Computed values

Formula; Symmetry; Case; Method; Remark; Result; experiment
Sc4NiAg3; P4/mmm; -; r2SCAN; -; bulk modulus B 95 GPa; -
Co2Cu4MnPt; Fmm2; on the lattice of MnCo2Ni4Pt; PBEsol+DMFT; -; "max. long-lived d moment (PM state) 3.615 μB; largest instantaneous d-shell moment m_inst 3.749 μB"; -
MoS2Se6W3; P3m1; +1.5% biaxial strain in the (0001) plane, other dimensions held; SCAN; -; calculated E_gap 0.34 eV; -
Nb3Fe4ZnSb4; R3m; -; r2SCAN; -; "mass per unit volume 8.22 g/cc; atomization energy per atom 4.22 eV per atom; total DOS at the Fermi energy 0.511 per eV per atom"; -
CuNi4Pt5; P4/mmm; -; BEEF-vdW; doubtful: it includes the strain energy of another functional's geometry; heat of formation -0.06 eV per atom; -
Br6Cs2MgNi; R-3m; -; r²SCAN+U+rVV10; -; calculated minimum direct energy gap 2.27 eV; -
Eu3Cu2Se4; P-1; -; r2SCAN; -; calculated E_gap 0.00 eV; -
cubic NaF(100)/cubic Cs2SnCl6(100) heterointerface; -; -; r²SCAN+rVV10 with HSE06 band edges; -; "valence band step from Cs2SnCl6 to NaF -1.63 eV; conduction band step from Cs2SnCl6 to NaF 3.29 eV"; -
Cs2GaO4Sc; P2/m; -; MACE-MPA-0 (machine-learned potential); -; "arithmetic mean of the Voigt and Reuss shear moduli 32.92 GPa; modulus of elasticity (Hill average) 88.38 GPa; Poisson's ratio (Voigt–Reuss–Hill average) 0.342; polycrystalline longitudinal sound velocity 4.887 km/s; polycrystalline shear wave velocity 2.392 km/s; elastic Debye temperature θ_D 317.2 K"; -
Mo7Ti; Cmmm; -1% biaxial strain in the (100) plane; PBEsol; -; "average DOS within approximately ±0.2 eV of the Fermi level 0.689 states/eV per atom; E_strain 5.215 meV/atom; direction-averaged in-plane stress σ_ip (positive for tension) -4.978 GPa"; -
Zr2CoAu; Amm2; -; r2SCAN; -; "Neel temperature 210 K; molecular-field ordering temperature 332 K; Curie-Weiss temperature θ_CW 175 K; magnon bandwidth 194 meV; speed of the fastest magnons 43 km/s"; -
CoGeHo; Pnma; -; r2SCAN; 4f moments left out; "d ln μ/d ln V of the magnetic moment μ 3.19; incompressibility K 86.2 GPa"; -
TiSiGe; Amm2; +0.75% biaxial strain in the (010) plane; HISS; -; average volume per atom 14.9 Å^3/atom; -
FeO8PtSr4; Cmmm; -; r²SCAN+U; -; "single-axis rms displacement u_rms (Sr, 298 K) 0.082 angstrom; single-axis rms displacement u_rms (Fe, 298 K) 0.062 angstrom; single-axis rms displacement u_rms (Pt, 298 K) 0.052 angstrom; single-axis rms displacement u_rms (O, 298 K) 0.099 angstrom"; -
monoclinic O2Zr; P21/c; silicon-silicon pair (Si(Zr)–Si(Zr)); HSE06; "a level of Si_Zr–Si_Zr may be missing; shallow levels aren't counted"; max. stable charge state 1 e; -
CaCs4F12Ni3; R-3m; -; r²SCAN+U; -; "main component V_zz of the EFG tensor at Ca 0.99 ×10²¹ V/m²; EFG asymmetry parameter η at the Ca site 0.00; magnitude of e²qQ/h at the Ca site 0.976 MHz; highest nuclear quadrupole resonance frequency of calcium 0.209 MHz"; -
Cr2F7; Imma; -; r²SCAN+U; -; average volume per atom 13.4 Å^3/atom; -
InAlPAs; Cm; -; GW (G₀W₀@r²SCAN); -; calculated minimum direct band gap 1.982 eV; -
Sc2Pt3Si5; Cmc21; -; r2SCAN; -; "shear elastic modulus 66 GPa; elastic modulus (E) 173 GPa"; -
NiO6V2; C2/c; -; r²SCAN+U; -; "main component V_zz of the EFG tensor at Ni 2.34 ×10²¹ V/m²; EFG asymmetry parameter η at the Ni site 0.04; magnitude of e²qQ/h at the Ni site 9.15 MHz; highest nuclear quadrupole resonance frequency of nickel 4.57 MHz; main component V_zz of the EFG tensor at V -4.28 ×10²¹ V/m²; EFG asymmetry parameter η at the V site 0.25"; -
La3PdZn3; Imm2; -; r2SCAN; -; "elastic modulus c44 11.1 GPa; elastic modulus c55 1.7 GPa; elastic modulus c66 22.4 GPa"; -
GaAlN2; C2/m; -; PBEsol; -; "lowest optical-branch frequency at the BZ center (negative for an imaginary mode) 166.9 cm⁻¹; mean high-frequency relative permittivity 6.420; long-wavelength refractive index n_∞ averaged over polarisation directions 2.534"; Al0.5Ga0.5N (alloy, P63mc): electronic permittivity = 4.4 (film, in the basal plane, infrared ellipsometry)
Np3O12RhTl2; P1; -; HSE06; -; calculated E_gap 1.41 eV; -
Cr5NaSe8; C2/m; -; r2SCAN; "has imaginary modes; may be too low, without LO-TO splitting"; frequency of the highest phonon mode 308 cm⁻¹; -
InSe; C2/m; at 600 K; r²SCAN+rVV10; -; "κ_L along a 2.1 W m-1 K-1; LTC along the b-axis 2.2 W m-1 K-1; κ_ph ∥ c 0.97 W m-1 K-1"; -
InN; P42/mnm; -; MACE-MPA-0 (machine-learned potential); -; bulk modulus B 110 GPa; InN (wurtzite, P63mc): bulk modulus = 140 GPa (300 K, adiabatic, derived from measured elastic constants)
O8TaTlV2; Pnma; -; r2SCAN; -; "distance between the nearest vanadium and oxygen atoms 1.61 angstrom; distance between the nearest tantalum and oxygen atoms 1.96 angstrom; distance between the nearest thallium and oxygen atoms 2.67 angstrom"; -
B3O8Rb2Sb; P21/c; missing oxygen atom, site 4e at 0.05 0.65 0.71, in the growth that favours it most; r²SCAN with HSE06 band edges; further charges may be stable; formation energy with the Fermi level at midgap 1.10 eV; -
AgCuNi4Pb2; P21/m; 2 + 2 superlattice; r2SCAN; -; "mass per unit volume 11.71 g/cc; mean nearest-neighbour distance 2.572 angstrom; lattice constant a 4.392 angstrom; b 5.982 angstrom; c 8.878 angstrom; β angle of the conventional unit cell 94.12 degrees"; -
F6Hg3SnTe2; C2/m; -; r²SCAN+rVV10; -; "density of states effective mass for electrons 0.75 m_0; N_C (300 K) 1.6e+19 per cm³; spacing of the two lowest CBs 1.08 eV; m_h* 1.6 m_0; density-of-states mass m_d* for holes 2.9 m_0; effective valence band density of states (300 K) 1.2e+20 per cm³"; -
Zr3Cu4Ge6; I4/mmm; -; r2SCAN; -; "average QTAIM atomic volume of Zr 14.6 Å³; average QTAIM atomic volume of Cu 12.8 Å³; average QTAIM atomic volume of Ge 18.9 Å³"; -
a-AgTeSe (atomic ratio Ag:Te:Se = 5:25:70); -; -; r²SCAN+rVV10; a learned potential made the glass; "phonon heat capacity C_v(500 K) in the harmonic approximation 0.266 J g⁻¹ K⁻¹; phonon heat capacity C_v(600 K) in the harmonic approximation 0.267 J g⁻¹ K⁻¹"; -